With r2SCAN, we obtain for RbRhF4 (space group C2/c) a hole effective mass along b of 5.0 m0, a hole effective mass along c of 5.0 m0 and a hole effective mass along a* of 26 m0.
With DD-RSH-CAM, we obtain for an As-on-Sn antisite in AgSnO5As (space group C2/c, monoclinic) a transition level ε(+/-) measured from the VBM of 3.36 eV and a transition level ε(+/-) measured down from the CBM of 0.61 eV.
With r2SCAN+rVV10, we obtain for Pd2Si(10-10) (P-62m) on an YVO4(100) (I41/amd) substrate a shortest distance across the interface of 1.71 Å.
Calculations on PtLa3O7 (space group Cmcm, orthorhombic) with HSE06 yield an optical permittivity ε_opt of 6.01, a refractive index of 2.45, a n_max − n_min of 0.181, a sub-bandgap reflectance of 0.177 and an αel of 23.9 Å³ per formula unit.
Calculations on Ca2Mn(AsO4)2·2H2O (space group P21/c, monoclinic) with r2SCAN+U yield an elastic stiffness constant C46 of 2.0 GPa.
With r2SCAN, we obtain for RhAg4F7 (space group C2/m, monoclinic) a splitting of the top two valence bands of 0.00 eV.
With PET-OMat-S (machine-learned potential), we obtain for ordered Na1.75Li0.25Te (space group P-43m, cubic) a bulk modulus K of 19 GPa.
With r2SCAN, we obtain for Zn5Ni4Mn (space group P4/mmm, tetragonal) a modulus of rigidity of 57.6 GPa, an E-modulus of 152 GPa, a Poisson's coefficient ν of 0.32, a crystal density of 8.46 g/cm3, a bulk modulus of 139 GPa and an elastic anisotropy index Aᵁ of 4.4.
With r2SCAN+U, we obtain for the (001) surface of SrZnCr(PO4)2 (space group P-1) (ending in Sr over O) a site-projected magnetic moment of the outermost Cr atoms of 3.06 Bohr magnetons.
Calculations on PbLi2O3 (space group C2/c, monoclinic) with r2SCAN yield a 1D u_rms(Li) at 298 K of 0.169 Å, a 1D u_rms(Pb) at 298 K of 0.073 Å and a 1D u_rms(O) at 298 K of 0.104 Å.
With HSE06, we obtain for LiBSe2 (space group I-42d) (at 1.5 GPa) a theoretical Eg of 2.72 eV.
With HSE06, we obtain for PtBaO3 (space group P63/mmc, hexagonal) a conduction-band effective mass of 0.84 m0.
Calculations on TiV2Al (space group F-43m) with PBEsol yield a mean atomic volume of 14.3 Å^3/atom.
With PET-MAD-S 1.6 (machine-learned potential), we obtain for PtIrScZn (space group F-43m, cubic) a lowest q = 0 optical phonon frequency ν_opt (minus sign if imaginary) of 119.6 cm^-1.
Calculations on BeP2 (space group P41212, tetragonal) with r2SCAN shifted to the HSE06 gap yield a refractive index at 589 nm (E ⊥ c) of 3.12 and a refractive index n in the crystallographic c direction at λ = 589 nm of 3.03.
With r2SCAN + SOC, we obtain for electrons in the conduction band of VAg3S4 (space group Pmn21, orthorhombic) (remark: The undoped crystal's own electrons and holes change the coefficient by 10 μV/K or more up to 10¹⁸ per cm³ at 600 K and up to 10¹⁹ at 900 K, and the second set's often at heavier doping and lower temperature too. Those values, of which some even have their sign reversed, hang on the gap, and on giving electrons and holes the same relaxation time. r2SCAN usually makes a gap too narrow. HSE06 gives these bands a gap of 1.38 eV) an absolute Seebeck coefficient S(T = 300 K) at doping level N = 1e+18 cm⁻³ of -708 μV/K, an absolute Seebeck coefficient S(T = 300 K) at doping level N = 1e+19 cm⁻³ of -510 μV/K, an absolute Seebeck coefficient S(T = 300 K) at doping level N = 1e+20 cm⁻³ of -312 μV/K and an absolute Seebeck coefficient S(T = 300 K) at doping level N = 1e+21 cm⁻³ of -122 μV/K.
Calculations on Rh2S3 (space group Pbcn) with r2SCAN+D4 yield a unit-cell edge length a of 8.480 Å, a b of 5.985 Å and a unit-cell edge length c of 6.141 Å. As measured, it has a = 8.462, b = 5.985, c = 6.138 Å (diffraction, on the paper's own axes).
With r2SCAN, we obtain for RhIr3 (space group Cmmm) a 400–700 nm absorption cross section per volume of a sphere in water in the small-particle limit of 6.7 μm²/μm³ and a 700–1350 nm absorption cross section per volume of a sphere in water in the small-particle limit of 1.8 μm²/μm³.
With r2SCAN, we obtain for Hg2CuRb3F9 (space group C2/m, monoclinic) an absolute value of the spin moment μS at the Cu site (SOC included) of 0.75 Bohr magnetons.
Calculations on the H interstitial in RbGe3As3 (space group Pnma, orthorhombic) with HSE06 yield a transition level ε(+/-) measured from the VBM of 1.02 eV and a transition level ε(+/-) measured down from the CBM of 0.20 eV.
With r2SCAN, we obtain for Zr3Sc13 (space group Amm2, orthorhombic) an electronic DOS at the Fermi energy of 0.84 per eV per atom.
Calculations on AlB3N4 (space group Pm) (-0.5% uniaxial strain along [001]) with GFN1-xTB (tight binding) yield a strain energy per atom of 0.117 meV atom⁻¹ and a σ_uniaxial (tensile > 0) of -0.936 GPa.
Calculations on ordered CdS0.25Se0.75 (space group R3m, rhombohedral) ((0001)-plane biaxial strain: -1%) with HSE06 yield a lowest q = 0 optical phonon frequency ν_opt (minus sign if imaginary) of 29.28 cm^-1.
With r2SCAN, we obtain for CoSF (space group P2/m, monoclinic) a distance to the convex hull of 137 meV atom⁻¹, a cohesive energy of 4.07 eV per atom and a crystal density of 4.54 g/cm3.